DFT results

Formula & Symmetry & Case & lab value & Method & Remark & Top optical phonon [cm⁻¹] \\
\hline
AlIn$_{3}$Sb$_{2}$As$_{2}$ & C2, No. 5 & - & - & SevenNet-0 (machine-learned potential) & without LO-TO splitting & 288 \\
Al$_{2}$Ga$_{2}$N$_{3}$P & Cm, No. 8 & - & - & PBEsol & without LO-TO splitting & 658 \\
GaHfSbO6 & P42nm & - & - & r2SCAN & without LO-TO splitting & 810 \\
PtHf$_{3}$S$_{7}$Te & R3m, No. 160 & - & - & MACE-MPA-0 (machine-learned potential) & without LO-TO splitting & 316 \\
Al$_{3}$B$_{3}$As$_{4}$Sb$_{2}$ & P3m1, No. 156 & +1.5% biaxial strain in the (0001) plane, other dimensions held & - & SevenNet-l3i5+D3(BJ) (machine-learned potential) & without LO-TO splitting & 677 \\
Bi$_{2}$Ba$_{3}$O$_{7}$ & I4/mmm, No. 139 & - & - & MACE-MPA-0 (machine-learned potential) & without LO-TO splitting & 501 \\
L21 Ni$_{2}$MgSb & - & - & - & PBEsol & without LO-TO splitting & 284 \\
Al$_{3}$As$_{2}$Sb & I$\bar{4}$m2, No. 119 & +1.5% biaxial strain in the (110) plane & - & r2SCAN & without LO-TO splitting & 371 \\
Ga$_{2}$MoTa$_{3}$C$_{2}$ & P3m1, No. 156 & - & - & PET-MAD-S 1.6 (machine-learned potential) & without LO-TO splitting & 616 \\
Pd$_{3}$La$_{4}$O$_{8}$ & I4/mmm, No. 139 & +1.6% biaxial strain in the (001) plane, other dimensions held & - & PBEsol & without LO-TO splitting & 541 \\
Ti$_{4}$C$_{2}$PSe & P$\bar{6}$m2, No. 187 & - & - & PBEsol & without LO-TO splitting & 597 \\
OsAc$_{6}$O$_{12}$ & R$\bar{3}$, No. 148 & - & - & r2SCAN & without LO-TO splitting & 691 \\
Pb$_{3}$Th & Pm$\bar{3}$m, No. 221 & - & - & r2SCAN & without LO-TO splitting & 103 \\
InN & - & +2.25% biaxial strain in the (0001) plane & InN (F-43m): highest zone-centre phonon 457 cm⁻¹ (film, Raman scattering) & WC & without LO-TO splitting & 541 \\
Sn$_{2}$Pd$_{2}$Ba & C2/m, No. 12 & +2.4% uniaxial strain along [100], other dimensions held & - & MACE-MPA-0 (machine-learned potential) & without LO-TO splitting & 160 \\
ZrCdK$_{2}$O$_{4}$ & I$\bar{4}$, No. 82 & on the lattice of K2CdTiO4 & - & r2SCAN & without LO-TO splitting & 733 \\
Ti3Ir2Pt & P4/mmm & +1.2% biaxial strain in the (001) plane & - & HSE06 & without LO-TO splitting & 320 \\
Co$_{5}$AgS$_{8}$ & F$\bar{4}$3m, No. 216 & - & - & r2SCAN & without LO-TO splitting & 432 \\
SbSeO & I4/mmm, No. 139 & - & - & SevenNet-0 (machine-learned potential) & without LO-TO splitting & 326 \\
AgPdZn$_{3}$ & C2/c, No. 15 & on the lattice of Ni3PdAg & - & r2SCAN & without LO-TO splitting & 278 \\
NaMg2AlS4 & I-42m & +2.4% biaxial strain in the (100) plane, other dimensions held & - & PBEsol & without LO-TO splitting & 418 \\
Al$_{5}$P$_{2}$As$_{3}$ & I$\bar{4}$m2, No. 119 & +1% biaxial strain in the (110) plane & - & PBEsol & without LO-TO splitting & 437 \\
As$_{2}$Te$_{3}$O$_{11}$ & P$\bar{1}$, No. 2 & - & - & r2SCAN+rVV10 & without LO-TO splitting & 864 \\
YLa$_{3}$O$_{6}$ & R$\bar{3}$, No. 148 & - & - & HSE06 & without LO-TO splitting & 563 \\